DFT results

crystal, symmetry, case, expt., functional, remark, result
hexagonal TiC2 (titanium dicarbide), P6/mmm, using the TiB2 cell parameters, -, PET-OMat-S (machine-learned potential), -, lowest zone-center optical phonon frequency (negative if imaginary) -615.7 1/cm
orthorhombic KTh2Nb3O12, Cmc21, -, -, r2SCAN, -, mass density 6.61 g/cc; cohesion energy 6.93 eV per atom
hexagonal NaRh6Sn4, P-6m2, -, -, r2SCAN, -, mass density 9.31 g/cc; cohesion energy 4.61 eV per atom; electronic DOS g(E_F) 0.59 per eV per atom
tetragonal Ca3Fe2O4Br2, I4/mmm, -, -, r2SCAN+rVV10, -, maximum atomic magnetic moment μ_max 3.27 μB; saturation magnetization 0.00 T; FM stabilisation energy against the most favourable competing order -45 meV per magnetic atom
tetragonal NbSiAs, P4/nmm, -, resistivity 410 μΩ cm (300 K), PBEsol, doubtful, ρ(300 K) 39 μΩ·cm
rock-salt VN, Fm-3m, -, "formation enthalpy -217.1 kJ/mol (fcc), cohesive energy 6.24 eV per atom (NaCl type)", the RPA on formation and cohesion (on PBE's orbitals), -, random-phase-approximation (RPA) formation energy -1.02 eV per atom; RPA cohesive energy 5.98 eV per atom
monoclinic CaSb2 (calcium diantimonide), P21/m, -, -, r2SCAN, -, "total solar absorptance of a smooth, flat surface 48 %; plasmonic FOM (−Re ε/Im ε) at 532 nm 0.00; reflectivity R(λ = 532 nm) 55 %; daylight transmittance at a film thickness of 10 nm 18 %; 532 nm reflectivity contrast between light polarizations 11 points; principal plasma energy ratio ħω_p,mid/ħω_p,max 0.94"
monoclinic Bi3IBr, C2/m, -, -, "r2SCAN+rVV10, averaged at 300 K", -, avg. m_h* 0.97 m_e
ZnAlPS, R3m, -, -, r2SCAN, -, enthalpy of formation -0.9 eV per atom
tetragonal H2SiO2, P41212, -, -, r2SCAN, -, mass density 2.02 g/cc; decomposition energy (negative if stable) 13 meV/atom; cohesion energy 4.80 eV per atom
rhombohedral Y2ScGaN4, R-3m, -, -, LDA, -, calculated minimum direct energy gap 1.288 eV
cubic LiSn3Se4, Pm-3m, -, -, r2SCAN+rVV10, -, mass density 5.75 g/cc; decomposition energy (negative if stable) 34 meV/atom; cohesion energy 3.47 eV per atom; electronic DOS g(E_F) 0.27 per eV per atom
B2 YRh, -, -, -, LDA (VWN), -, "density of states within about 0.2 eV of the Fermi energy 0.533 states/eV per atom; Fermi-surface average of v_F 4.842 10⁵ m/s; product of resistivity and electron mean free path, averaged over directions 14.84 10⁻¹⁶ Ω m²"
SrRh2Si2, I4/mmm, -, -, r2SCAN, -, compression modulus 92 GPa
triclinic LiCaC2N, P1, -, -, r2SCAN, -, calculated direct band gap 3.05 eV
cubic ordered Rb0.75Na0.25Br, Pm-3m, -, -, PBE+D4, -, electron effective mass 0.40 m_e